First-principles data

HSE run on monoclinic tin sesquisulfide (Sn2S3) (space group P21/m, No. 11), (100) surface, outermost layer S (out of SnS), subsurface Sn, from the bulk band edges finished: E_vac − E_VBM = 6.26 eV [measured: Sn2S3 (Pnma): surface ionisation energy 4.66 eV (single crystal, XPS valence band edge and secondary electron cutoff)]
r2SCAN+U+rVV10 run on monoclinic C4H8K2N4NiO10(011) (space group P21/c, No. 14), outermost layer 2 H, subsurface H, from the bulk band edges finished: E_vac − E_VBM = 4.65 eV
r²SCAN run on orthorhombic silver metagermanate (Ag2GeO3) (space group P212121, No. 19), (001) surface, outermost layer Ag, subsurface O, from the bulk band edges finished: E_vac − E_VBM = 6.42 eV
r²SCAN run on Ruddlesden–Popper TiPrNaO4(100), outermost layer TiPrNaO4, subsurface TiPrNaO4, from the bulk band edges (remark: 4f levels left out) finished: E_vac − E_VBM = 5.14 eV
r²SCAN run on tetragonal Hf3Sr4O10(100) (space group I4/mmm, No. 139), outermost layer Hf3Sr4O10, subsurface Hf3Sr4O10, from the bulk band edges finished: E_vac − E_VBM = 4.71 eV
r²SCAN run on orthorhombic red lead (Pb3O4) (space group Pbam, No. 55), (110) surface finished: E_vac − E_VBM = 5.52 eV
HSE run on Cs2CuF6 (space group I4/mmm), (101) surface, ending in Cs over 3 F, from the bulk band edges finished: E_vac − E_VBM = 8.64 eV
HSE run on orthorhombic In3AsSe2S(010) (space group Pmn21, No. 31), outermost layer InAs, subsurface InS, from the bulk band edges finished: E_vac − E_VBM = 5.11 eV
HSE run on antifluorite magnesium silicide(110), outermost layer a half layer of Mg2Si, subsurface Mg2Si, from the bulk band edges finished: E_vac − E_VBM = 3.91 eV
r²SCAN run on monoclinic silicon pyrophosphate(001), outermost layer O, subsurface O, from the bulk band edges finished: E_vac − E_VBM = 10.72 eV
r2SCAN+rVV10 run on orthorhombic antimony telluride (Sb2Te3) (space group Pnma, No. 62), (100) surface finished: E_vac − E_VBM = 4.85 eV
HSE run on rucklidgeite (Bi2PbTe4), (0001) surface, outermost layer Te, subsurface Bi, from the bulk band edges finished: E_vac − E_VBM = 5.24 eV
r²SCAN run on cubic calcium fluoride (CaF2) (space group Fm-3m, No. 225), (111) surface finished: E_vac − E_VBM = 8.51 eV [measured: CaF2 (Fm-3m): surface ionisation energy 11.96 eV (printed as work function, Fermi energy plus half the gap)]
HSE run on tetragonal ZnBeGe2As4(001) (space group I-4, No. 82), outermost layer a half layer of As, subsurface ZnGe, from the bulk band edges finished: E_vac − E_VBM = 5.33 eV
HSE run on monoclinic CoBF5(100) (space group C2/c, No. 15), outermost layer F, subsurface F and CoBF, from the bulk band edges finished: E_vac − E_VBM = 8.42 eV
r²SCAN run on monoclinic Be2Zn3S5(010) (space group Cm, No. 8) finished: E_vac − E_VBM = 6.44 eV
WC run on zinc-blende InP (space group F-43m), (110) surface, 6.2 Å film finished: E_vac − E_VBM = 5.21 eV [measured: surface ionisation energy 5.69 eV (zincblende, (110) face, 300 K, photoemission)]
r²SCAN run on monoclinic palladium diselenide (PdSe2) (space group C2/c, No. 15), (110) surface, outermost layer a half layer of Pd, subsurface Se, from the bulk band edges finished: E_vac − E_VBM = 5.19 eV
r²SCAN run on orthorhombic AlGaN2(010) (space group Pmc21, No. 26), outermost layer GaN, subsurface AlN, from the bulk band edges finished: E_vac − E_VBM = 6.22 eV
vdW-DF3-opt1 run on orthorhombic Pb2CaTe3(010) (space group Immm, No. 71), 6.4 Å thick film finished: E_vac − E_VBM = 4.72 eV
HSE run on tetragonal magnesium cobalt hydride(100), outermost layer 2 H, subsurface Mg2CoH, from the bulk band edges finished: E_vac − E_VBM = 4.29 eV
r2SCAN+rVV10 run on aragonite-type strontium carbonate(101) finished: E_vac − E_VBM = 5.55 eV
HSE run on monoclinic lithium triniobate (LiNb3O8) (space group P21/c, No. 14), (10-1) surface, outermost layer 4 O, subsurface Nb, from the bulk band edges finished: E_vac − E_VBM = 9.10 eV
r²SCAN run on wurtzite-derived MoZn3N4(001), outermost layer 3 N, subsurface Zn3Mo, from the bulk band edges finished: E_vac − E_VBM = 6.55 eV
r²SCAN run on cubic PtCs2H6(331) (space group Fm-3m, No. 225), outermost layer 2 H, subsurface Cs, from the bulk band edges finished: E_vac − E_VBM = 5.55 eV
r²SCAN run on cubic antiperovskite Mg3SbN(100) finished: E_vac − E_VBM = 4.82 eV
DFT-LDA run on monoclinic Rb2Cs3I5(100) (space group C2/m, No. 12), 7.6 Å thick film finished: E_vac − E_VBM = 4.77 eV
TASK run on AgBO2 (space group I-42d), (110) surface, 4.9 Å film finished: E_vac − E_VBM = 5.16 eV
HSE run on trigonal NaTb(SO4)2·H2O(10-10) (space group P3121, No. 152), outermost layer a half layer of H, subsurface a half layer of H, O (out of OH) and O, from the bulk band edges (remark: 4f levels left out) finished: E_vac − E_VBM = 8.14 eV
r²SCAN run on monoclinic Ga2Cu2TeS3(11-1) (space group C2, No. 5), outermost layer CuGaTeS, subsurface Ga, from the bulk band edges finished: E_vac − E_VBM = 5.24 eV
DFT-LDA run on hexagonal SiSn(11-20) (space group P63mc, No. 186), 4.2 Å film with H-terminated surfaces finished: E_vac − E_VBM = 5.48 eV
HSE run on monoclinic CsOH·3H2O(100) (space group P21/c, No. 14), outermost layer 2 H, subsurface 2 O, from the bulk band edges finished: E_vac − E_VBM = 7.04 eV